We ran DFT-PBEsol on a (100)-oriented surface of BaGa3Al (I4mm) (11.4 Å thick layer) and found that its vacuum work function is 3.58 eV. We ran r2SCAN+rVV10 on the 121Sb Mössbauer spectrum of La3HfSb5 (P63/mcm) and found that its average isomer shift relative to InSb is 0.39 mm/s. We ran DFT (r2SCAN) on AgCNH2S2 (I-42d) (remark: signs depend on the cell's orientation) and found that its ionic Pockels coefficient r41 is 3.15 pm/V and its ionic Pockels coefficient r63 is 2.79 pm/V. When KRb2TeF (P4/mmm) is calculated with hybrid DFT (HSE06), the theoretical bandgap energy is 3.08 eV. We ran r2SCAN+rVV10 on rocksalt TmSb and found that its bulk modulus B_0 is 70 GPa. When Ca3Tl5 (Cmcm) is calculated with DFT (r2SCAN), the imaginary part of the interband dielectric function at 3 eV is 6.4 and the imaginary part of the interband dielectric function at 5 eV is 4.4. When MgHfB4 (Immm) is calculated with DFT (r2SCAN), the V_zz at the Mg nucleus is 0.73 ×10²¹ V/m², the Mg-site field-gradient asymmetry parameter is 0.79, the size of the Mg NMR quadrupolar coupling C_Q is 3.50 MHz, the Mg NQR frequency ν_NQR (highest line) is 0.958 MHz, the V_zz at the Hf nucleus is -10.0 ×10²¹ V/m² and the Hf-site field-gradient asymmetry parameter is 0.92. We ran DFT (r2SCAN) on ordered In0.25Al0.75P0.75As0.25 (Pmm2) (at 3 GPa) and found that its min. optical phonon freq. at Γ (imag. as negative) is 73.65 1/cm, its mean clamped-ion dielectric constant is 7.956 and its long-wavelength index of refraction (isotropic average) is 2.821. When Na2Ge3P3 (C2/m) is calculated with DFT (r2SCAN), the average on-site force constant of Na is 25 N/m, the average on-site force constant of Ge is 180 N/m and the average on-site force constant of P is 156 N/m. When Cu3MgV4O14 (P1) is calculated with r2SCAN shifted to the HSE06 gap, the RI (long-wavelength limit) is 2.02, the optical dielectric constant is 4.08, the index of refraction at 589 nm is 2.09, the static electronic birefringence is 0.199, the 589 nm birefringence is 0.225 and the Abbe coefficient is 20. When SrZnGa (C2/m) is calculated with DFT (r2SCAN), the imaginary part of the interband dielectric function at 3 eV is 13 and the imaginary part of the interband dielectric function at 5 eV is 3.8. When La2Se5 (Cmcm) is calculated with r2SCAN+rVV10, the ⟨V_Bader⟩(La) is 20.3 Å^3 and the ⟨V_Bader⟩(Se) is 27.6 Å^3. We ran DFT (r2SCAN) on ordered Hf0.75Zr0.25Ge (Cm) and found that its average bond length from Zr to its 7 closest atoms is 2.814 Å and its average bond length from Hf to its 7 closest atoms is 2.812 Å. We ran DFT (r2SCAN) on ScZr2Rh3 (P4/mmm) and found that its rigidity modulus is 26.5 GPa, its E-modulus is 75.4 GPa, its Poisson's ratio ν is 0.42, its calculated density is 8.56 g/cc, its bulk modulus under hydrostatic loading is 160 GPa and its elastic anisotropy (universal index) is 3.2. When a neutral Sr-on-Bi antisite (4-fold site) in SrPd2Bi2 (P-1) (30-atom cell) is calculated with DFT-PBEsol, the electronic DOS in a window of about ±0.4 eV centered on the Fermi energy is 0.462 states/eV per atom. We ran r2SCAN+rVV10 and r2SCAN on Mg2Cd3TeS4 (I-4m2) and found that its band center of the strongest IR absorption is 314 1/cm, its absolute infrared intensity of the most intense band is 804 km/mol, its total IR intensity is 3085 km/mol and its max. polar LO freq. is 377 1/cm. When HfMoCr4 (F-43m) is calculated with DFT (r2SCAN), the Hf-5d N(E_F) per eV per Hf atom is 0.50, the Mo-4d N(E_F) per eV per Mo atom is 0.75 and the Cr-3d N(E_F) per eV per Cr atom is 0.90. We ran DFT (r2SCAN) on MgZnGeO4 (P4122) and found that its ε_s is 9.3. We ran r2SCAN+rVV10 on RbAgPaTe3 (Cmcm) and found that its V/N is 34.3 A^3/atom. We ran r2SCAN+rVV10 with HSE06 band edges on the Zr3AlN(001) [Cmcm]/BaPdS2(010) [Cmcm] interface (remark: this method failed a lab check: a barrier's change between two metals on one substrate) and found that its Φ_Bn is 0.00369 eV and its Φ_Bp is 1.20 eV. We ran DFT (r2SCAN) on ZnAl2O4 spinel (Fd-3m) and found that its V/N is 9.4 A^3/atom. In the lab, it shows a volume of 9.44 Å³/atom (diffraction). We ran DFT (r2SCAN) on PbCrTeO6 (C2) and found that its maximum integrated spin magnetization within an atomic sphere is 1.65 Bohr magnetons. We ran r2SCAN+U on K5Ti3F14 (P4/mnc) and found that its band gap pressure coefficient is -15.1 meV/GPa, its theoretical bandgap volume deformation potential α_V is 0.48 eV, its theoretical volume deformation potential of the minimum direct band gap is 0.48 eV, its logarithmic volume derivative of the magnetic moment is 0.01 and its bulk modulus under hydrostatic loading is 31.8 GPa. We ran r2SCAN shifted to the HSE06 gap on La(SeO3)Cl (Pnma) and found that its RI (long-wavelength limit) is 1.77, its optical dielectric constant is 3.12, its index of refraction at 589 nm is 1.79, its static electronic birefringence is 0.099, its 589 nm birefringence is 0.107 and its Abbe coefficient is 39.